Simulation summary

Compound; Symmetry; Case; experiment; Functional; Result
C10H6OS2; P2_12_12_1; -; -; r²SCAN+rVV10; "conduction-band effective mass along a 3.2 m_e; electron effective mass along c 14 m_e; effective electron mass in the b direction 27 m_e"
olivine-type Mn2GeSe4; -; -; -; r²SCAN and PBEsol+U; low-frequency dielectric constant 15
lanthanum borogermanate; P3_1; Ge-on-La antisite (Ge_La); -; r²SCAN with HSE06 band edges; emission linewidth at 300 K for electron capture by the +1 charge state 0.82 eV
dolomite-type SrSn(BO3)2; -; -; volume = 11.82 Å³/atom (diffraction); DFT-r2SCAN; cell volume per atom 12 Å3/atom
PbY4Te3; I4/mmm; -; -; r²SCAN+rVV10; "elongation of the equilibrium crystal shape 1.03; flatness of the crystal's equilibrium form 1; Wulff-averaged surface energy 0.65 J m-2; 5 nm particle formation energy -1.243 eV atom⁻¹; sphericity of the equilibrium crystal shape 0.81; relative area of the {001} form in the equilibrium morphology 31.9 %"
Mg4La2PtCu intermetallic; Amm2; (010) surface plane, 4.3 Å thick film; -; DFT-HSE06; calculated band gap 0.0 eV
indium gallium nitride (InGaN2); Pmc2_1; -; -; DFT-r2SCAN; specific heat c at T = 300 K 0.352 J/g·K
La2Pd3AgZn4 intermetallic; P-4m2; -; -; DFT-r2SCAN; "unscreened plasma frequency 4.77 eV; RMS Fermi velocity 5.90 ×10⁵ m/s; ρ_0λ product 13.3 ×10⁻¹⁶ Ω m²; lowest plasma frequency ω_p 3.90 eV; maximum plasma frequency 5.15 eV; ρλ product along the best axis 11.2 ×10⁻¹⁶ Ω m²"
caesium selenide; Fdd2; -; -; DFT-HSE06; calculated band gap 2.8 eV
NbOBr2; C2; -; -; DFT-r2SCAN; "powder SHG coefficient 10.5 pm/V; d_max for E(2ω) ∥ E(ω) 25.5 pm/V; Miller coefficient 0.121 pm/V"
La2PdZn7; P-4m2; -; -; DFT-r2SCAN; "per-atom electron population of the occupied Zn(3d) states 10; band center ε_3d − E_F of occupied Zn states -7.32 eV"
SrLaAuTe2Se; Cmcm; -; -; r²SCAN+rVV10; "conduction-band effective mass along a 0.31 m_e; effective electron mass in the b direction 0.52 m_e; electron effective mass along c 0.55 m_e"
barium nickel oxide (Ba2NiO4); I4/mmm; (110) surface plane, top layer a half-occupied layer of O, then Ba2NiO2; -; DFT-r2SCAN; isotropic surface stress f (tensile positive) 0.7 N/m
niobium tungsten boride (Nb3W2B6); Cmmm; -; -; DFT-r2SCAN; "bare conduction-electron plasma energy E_p 5.47 eV; minimum unscreened ħω_p over polarizations 4.70 eV; lowest plasmon energy 23.93 eV; Q_LSP (−ε′/ε″) at 633 nm 0.23; solar absorptance of an opaque sample 36 %; visible light transmittance of a 10 nm film 27 %"
Sn3SbAs4; Cmmm; -; -; DFT-r2SCAN; "per-atom electron population of the occupied Sn(5s) states 1.6; band center ε_5s − E_F of occupied Sn states -6.83 eV; per-atom electron population of the occupied Sn(5p) states 2.1; per-atom electron population of the occupied Sb(5s) states 1.8; band center ε_5s − E_F of occupied Sb states -9.03 eV; per-atom electron population of the occupied Sb(5p) states 2.8"
Sr2HoSbO6; P2_1/c; at T = 600 K; -; DFT-r2SCAN; "frequency at 50% cumulative lattice thermal conductivity 59 1/cm; frequency at 90% cumulative lattice thermal conductivity 201 1/cm"
Y4GePTe2; P2/m; -; -; r²SCAN+rVV10; "per-atom electron population of the occupied Y(4d) states 2.0; per-atom electron population of the occupied Ge(4s) states 1.3; band center ε_4s − E_F of occupied Ge states -8.39 eV; per-atom electron population of the occupied Ge(4p) states 3.3; band center ε_4p − E_F of occupied Ge states -1.90 eV; per-atom electron population of the occupied P(3p) states 4.0"
Pd2PtAu9 intermetallic; P4/mmm; -; -; DFT-r2SCAN; "per-atom electron population of the occupied Pd(4d) states 9.5; band center ε_4d − E_F of occupied Pd states -2.01 eV; per-atom electron population of the occupied Pt(5d) states 9.3; band center ε_5d − E_F of occupied Pt states -2.22 eV; per-atom electron population of the occupied Au(5d) states 9.7; band center ε_5d − E_F of occupied Au states -4.09 eV"
UAsTe; P4/nmm; -; -; r²SCAN+rVV10; density of states at the Fermi energy including spin-orbit interaction 0.71 per eV per atom
RaSnCl6; R-3; -; -; DFT-PBEsol; conduction-band effective mass 0.61 m_e
Mg2Zn3SeS4; I-4m2; -; -; r²SCAN+SOC; "valence-band split-off energy 0.11 eV; energy separation of the spin-split valence bands 0.00 meV; spin splitting of the conduction band 0.00 meV"
LiCu3 intermetallic; I4/mmm; -; -; DFT (LDA); density of states within about 0.4 eV of the Fermi energy 0.287 states/eV per atom
CaYBi intermetallic; I4/mmm; -; -; r²SCAN+rVV10; "reflectivity at 450 nm 41 %; reflectivity at 550 nm 37 %; reflectivity at 633 nm 31 %; reflectivity at 650 nm 31 %"
yttrium nickel gallium germanide (Y2Ni2Ga7Ge); I4mm; -; -; DFT-r2SCAN; calculated band gap 0.0 eV